Calculated properties

hybrid DFT (HSE06) predicts that La₂Co₂PbGe₃Si₂ (space group C2) has a calculated band gap of 0.00 eV. DD-RSH-CAM+SOC predicts that Pb₄SbBr₅ (space group C2/m) has a calculated band gap of 0.94 eV. r²SCAN+U+rVV10 predicts that FeSeF₇ (space group C2) has a calculated band gap of 3.45 eV. DFT (r2SCAN) predicts that Gd2Fe3Ni7 (space group C2/m) has a calculated band gap of 0.00 eV. HSE06+D3 predicts that YSeCl (space group Pmmn) has a calculated band gap of 3.27 eV. hybrid DFT (HSE06) predicts that hafnium tin telluride (HfSnTe₄) (space group P3m1) ((1,1) superlattice) has a calculated band gap of 0.00 eV. hybrid DFT (HSE06) predicts that silver zirconium fluoride (Ag₃ZrF₈) (space group Pm3̄m) has a calculated band gap of 0.00 eV. hybrid DFT (HSE06) gives V₂SiO₅ (space group P1̄) a calculated band gap of 2.99 eV. hybrid DFT (HSE06) predicts that Ba₃Sr₅Cu₆Co₂O₂₄ (space group Cm) has a calculated band gap of 0.00 eV. hybrid DFT (HSE06) predicts that LiTl3Mn2Cl9 (space group P-3m1) has a calculated band gap of 0.00 eV. r²SCAN+rVV10 gives Zn₅Te₄Se (space group I4̄) a calculated band gap of 1.79 eV. hybrid DFT (HSE06) gives lanthanum manganese nitride (La₂MnN₃) (space group P1) a calculated band gap of 0.00 eV. hybrid DFT (HSE06) gives rubidium protactinium plutonium sulfide (Rb₄Pa₃PuS₁₂) (space group Im3̄m) (remark: HSE06 closes the semilocal gap, though in our runs on magnetic salts it nearly always widened so narrow a gap, so its electrons may have settled in another state) a calculated band gap of 0.00 eV. r²SCAN+SOC predicts that cobalt vanadium silicide (Co₂VSi₂) (space group I4/mmm) (using the Co₂ZrSi₂ cell parameters) has a calculated band gap of 0.00 eV. hybrid DFT (HSE06) gives Hg₂SnSiAs₄ (space group I4̄2m) a calculated band gap of 0.00 eV. hybrid DFT (HSE06) gives LiGeBO4 (space group I-4) a calculated band gap of 6.79 eV. When Cu3VS4 (P-43m) is measured, the optical gap is 1.3 eV (at an unstated temperature, by infrared absorption). hybrid DFT (HSE06) gives sulvanite Cu₃VS₄ a calculated band gap of 2.05 eV. DFT (LDA) predicts that tantalum selenide (Ta₂Se₅) (space group Pmmn) has a calculated band gap of 0.75 eV. RS-DDH predicts that Sn2Pt2S6TeSe (space group Cm) has a calculated band gap of 1.21 eV. hybrid DFT (HSE06) predicts that mercury zinc selenide (Hg₃ZnSe₄) (space group Amm2) (P = 2 GPa) has a calculated band gap of 0.37 eV. hybrid DFT (HSE06) predicts that Pb₂SbAt (space group R3̄m) has a calculated band gap of 0.00 eV. DFT (r2SCAN) predicts that the Ca-Pd-Au compound CaPd₂Au₁₀ (space group Fmmm) has a calculated band gap of 0.00 eV. DFT (r2SCAN) gives NbFe7Co24 (space group Pm-3m) a calculated band gap of 0.00 eV. r²SCAN+rVV10 predicts that C₆H₃Cl₂OTl (space group P2₁/c) has a calculated band gap of 3.15 eV.